First-principles data

| Formula | Symmetry | measured | Method | Volume per atom [A^3/atom] |
|---|---|---|---|---|
| Sn4SiSe6 | #9 | - | r2SCAN+rVV10 | 29.6 |
| ZrZn2 | #189 | ZrZn2 (Fd-3m): volume 16.86 Å³/atom (diffraction) | SevenNet-0 (machine-learned potential) | 17.4 |
| KGa2Te6Cl9 | #1 | - | r2SCAN+rVV10 | 33.2 |
| LaYCuZn | #99 | - | PBEsol | 22.4 |